DFT results

monoclinic BaBi(CO3)2 [No. 15] | DFT (r2SCAN) | E_hull: 91 meV/atom | cohesion energy: 5.48 eV/atom | N(EF): 0.019 per eV per atom | unenhanced Sommerfeld coefficient γ: 0.5 mJ/(mol K²) | mass per unit volume: 5.15 g/cm³ | formation enthalpy with spin-orbit coupling: -1.790 eV/atom
Ta7Fe6 [R-3m] | DFT (r2SCAN) | constant-volume heat capacity at 50 K: 82 J/(mol K) | constant-volume heat capacity at 100 K: 196 J/(mol K) | constant-volume heat capacity at 200 K: 281 J/(mol K) | constant-volume heat capacity at 298 K: 303 J/(mol K) | constant-volume heat capacity at 600 K: 318 J/(mol K) | constant-volume heat capacity at 1000 K: 322 J/(mol K)
orthorhombic CaPtSn [No. 62] | DFT (r2SCAN) | phonon entropy at 50 K: 17.1 J/(mol K) | phonon entropy at 100 K: 47.7 J/(mol K) | phonon entropy at 200 K: 91.8 J/(mol K) | phonon entropy at 298 K: 120.0 J/(mol K) | phonon entropy at 600 K: 171.3 J/(mol K) | phonon entropy at 1000 K: 209.4 J/(mol K)
FePt3 [C2/m] | DFT (r2SCAN) | E_hull: 88 meV/atom | cohesion energy: 5.64 eV/atom | N(EF): 0.82 per eV per atom | unenhanced Sommerfeld coefficient γ: 7.72 mJ/(mol K²) | mass per unit volume: 18.11 g/cm³ | formation enthalpy with spin-orbit coupling: -0.194 eV/atom; vs measured: FePt3 (Pm-3m): formation enthalpy = -82.78 kJ/mol, or -0.2145 eV/atom (high-temperature direct synthesis calorimetry); FePt3 (isoferroplatinum, Pm-3m): density = 18.41 g/cm³ (calculated from X-ray cell)
rhombohedral ordered YTe0.5S0.5 [No. 160] | r2SCAN+rVV10 | E_hull: 15 meV/atom | cohesion energy: 5.53 eV/atom | N(EF): 0.09 per eV per atom | unenhanced Sommerfeld coefficient γ: 0.42 mJ/(mol K²) | mass per unit volume: 5.67 g/cm³ | formation enthalpy with spin-orbit coupling: -1.962 eV/atom
tetragonal CaRuPtSi2 [No. 119] | PBEsol+DMFT | electronic specific heat coefficient: 3.635 mJ/(mol K²)
cubic Ca3SiN [No. 221] | DFT (r2SCAN) | E_hull: 78 meV/atom | cohesion energy: 3.89 eV/atom | N(EF): 0.58 per eV per atom | unenhanced Sommerfeld coefficient γ: 6.85 mJ/(mol K²) | mass per unit volume: 2.46 g/cm³
monoclinic Mn3Be2Si4 [No. 15] | DFT (r2SCAN) | E_hull: 47 meV/atom | cohesion energy: 4.23 eV/atom | N(EF): 0.15 per eV per atom | unenhanced Sommerfeld coefficient γ: 3.15 mJ/(mol K²) | mass per unit volume: 5.22 g/cm³
monoclinic Ca2Ag3Ga [No. 8] | DFT (r2SCAN) | E_hull: 23 meV/atom | cohesion energy: 2.95 eV/atom | N(EF): 0.55 per eV per atom | unenhanced Sommerfeld coefficient γ: 7.80 mJ/(mol K²) | mass per unit volume: 5.83 g/cm³
tetragonal DyRh2Si2 (100) surface [No. 139], d_slab = 4.0 Å | PBEsol+DMFT | electronic specific heat coefficient: 9.760 mJ/(mol K²)
SrCo2GeAs [I4mm] | DFT (r2SCAN) | E_hull: 80 meV/atom | cohesion energy: 4.08 eV/atom | N(EF): 0.44 per eV per atom | unenhanced Sommerfeld coefficient γ: 5.20 mJ/(mol K²) | mass per unit volume: 6.58 g/cm³
MnGaF5 [C2/c] | r2SCAN+U | constant-volume heat capacity at 50 K: 31.5 J/(mol K) | constant-volume heat capacity at 100 K: 75.6 J/(mol K) | constant-volume heat capacity at 200 K: 125.3 J/(mol K) | constant-volume heat capacity at 298 K: 147.0 J/(mol K) | constant-volume heat capacity at 600 K: 166.6 J/(mol K) | constant-volume heat capacity at 1000 K: 171.5 J/(mol K)